Calculated properties

With r2SCAN, we obtain for orthorhombic ruthenium gallium antimonide (Ru6Ga5Sb) [Immm] a volume per atom of 14 Å³/atom. In the lab, AlN (P63mc) shows a volume of 10.43 Å³/atom (diffraction). Calculations on B1 AlN with vdW-DF3-opt1 yield a volume per atom of 8 Å³/atom. Calculations on Ca2LaRuO6 [Pc] with r2SCAN yield a volume per atom of 13 Å³/atom. With r2SCAN+rVV10, we obtain for rhombohedral ScNaPo2 [R-3m] a volume per atom of 31 Å³/atom. With LDA, we obtain for GaAlAsSb [Pmm2] (at 3 GPa) a volume per atom of 24 Å³/atom. With r2SCAN, we obtain for tetragonal intermetallic Mg2Ru2Ga [P4/mbm] a volume per atom of 17 Å³/atom. Calculations on tetragonal yttrium tin nitride (Y4Sn2N) [I4/mmm] with PBEsol yield a volume per atom of 24 Å³/atom. Calculations on monoclinic yttrium zirconium nitride (Y5ZrN6) [C2/m] with r2SCAN yield a volume per atom of 14 Å³/atom.